When PdFrH2 [Cmcm] is calculated with r²SCAN, the first-neighbor distance r(Pd–H) is 1.74 Å and the first-neighbor distance r(Fr–H) is 3.23 Å. When CoNiAl2 [Fm-3m] is calculated with r²SCAN, the net magnetic moment μ is 0.31 Bohr magnetons per atom. We ran HSE on InHg2AgTe4 [I-42m] and found that its calculated min. direct gap is 0.48 eV, its calculated fundamental gap including spin–orbit effects is 0.20 eV and its calculated min. direct gap (incl. SOC) is 0.20 eV. When PaCrSr2S6 [P2_1/c] (at 600 K) is calculated with r²SCAN, the cutoff frequency for 50% of the phonon heat transport in 100 nm grains is 46 cm-1 and the cutoff frequency for 90% of the phonon heat transport in 100 nm grains is 113 cm-1. When AuCs3Br2 [I4/mmm] (on the lattice of Cs3AuI2) is calculated with GGA-PBEsol (remark: without LO-TO splitting), the highest phonon wavenumber at q = 0 (without LO–TO splitting) is 65 cm-1. We ran r²SCAN on the (100) surface of TaNb2Ir [P42/mmc] (ending in Nb over Ta2Ir) and found that its E_vac − E_F is 3.86 eV. When Hf-site Zr paired with Hf-site W in baddeleyite-type HfO2 is calculated with r²SCAN (remark: some electrons of W_Hf–Zr_Hf(-3) may be the host's own), the metastable (2−/3−) level relative to the valence band maximum is 4.31 eV. We ran GGA-PBEsol on NbMnSi [P-62m] and found that its mass density is 7.20 g cm⁻³, its E_compound − E_competing phases is 7 meV atom⁻¹ and its DOS at the Fermi level is 0.58 per eV per atom. We ran rev-vdW-DF2 on AlS [P-3m1] and found that its stiffness matrix element C33 is 35.50 GPa, its stiffness matrix element C44 is 8.99 GPa and its Poisson's ratio ν_H in the Hill approximation is 0.256. When Ga-site Si in GaIn2P2As [I-4m2] (1 in 5) is calculated with HSE, the substitution energy is 1.75 eV. We ran r²SCAN on GaTlK2F6 [R-3] and found that its m_e* is 1.20 m_0. When Re2Co21B6 [Fm-3m] is calculated with r²SCAN, the C11 is 391 GPa, the C12 is 202 GPa and the C44 is 128 GPa. When GaGe2As [R3m] is calculated with HSE, the calculated min. direct gap is 0.94 eV. When Rh7Y3Si4 [C2/m] is calculated with r²SCAN, the N_4d(E_F) of Y in states/(eV·Y atom) is 0.38, the N_4d(E_F) of Rh in states/(eV·Rh atom) is 0.33 and the N_3p(E_F) of Si in states/(eV·Si atom) is 0.25. We ran r2SCAN shifted to the HSE06 gap on MnMgTl2O6 [R3] and found that its calculated E_onset − E_g is 0.32 eV, its lowest photon energy with direct absorption coefficient α_dir ≥ 10 μm⁻¹ is 3.28 eV, its linear absorption coefficient (direct transitions, 589 nm) is 0.00 per μm and its ideal PCE at 0.5 μm absorber thickness (direct transitions only) is 7.6 %. We ran HSE on GaAgPdPt [Cmm2] and found that its mean atomic volume is 15.4 Å3/atom. When CaTeO3·H2O [P2_1/c] is calculated with r2SCAN+rVV10, the first-neighbor distance r(H–O) is 0.99 Å, the first-neighbor distance r(Te–O) is 1.87 Å and the first-neighbor distance r(Ca–O) is 2.32 Å. We ran r²SCAN on Al5Rh6Hf [Cmmm] and found that its reflectance at 450 nm is 42 %, its reflectance at 550 nm is 44 %, its reflectance at 633 nm is 47 % and its reflectance at 650 nm is 48 %. We ran r²SCAN on CuLa4LiO8 [Cmmm] (remark: without LO-TO splitting) and found that its highest phonon wavenumber at q = 0 (without LO–TO splitting) is 701 cm-1. Experimentally, La2Li0.5Cu0.5O4 (alloy, I4/mmm) has a highest zone-centre phonon of 710 cm⁻¹ (infrared transmission of powder in KBr). When InCu4Lu [F-43m] (+1.2% biaxial strain in the (001) plane) is calculated with OFR2, the calculated VBM–CBM gap is 0.00 eV. We ran r2SCAN+rVV10 with HSE06 band edges on a missing O atom in CH10AlFN2O6P2 [Cmcm] (site 16h at 0.08 0.16 0.57, in equilibrium with the phases into which the crystal would decompose) (remark: further charges may be stable) and found that its formation energy (E_F = E_g/2) is 2.00 eV. When Cs2TlTiBr6 [P-1] is calculated with HSE, the maximum magnitude of the atomic-sphere moment μ(Ti) is 0.87 Bohr magnetons. When Sr6Sb2PSe [P2_1/c] is calculated with r2SCAN+rVV10, the total spin magnetic moment with spin-orbit coupling is 0.97 μB per formula unit. When N-site O paired with Si-site B in β-Si3N4 is calculated with r²SCAN, the binding energy (B_Si′ + O_N^{•} → (B_Si-O_N)^{×}, positive means attraction) is 1.92 eV.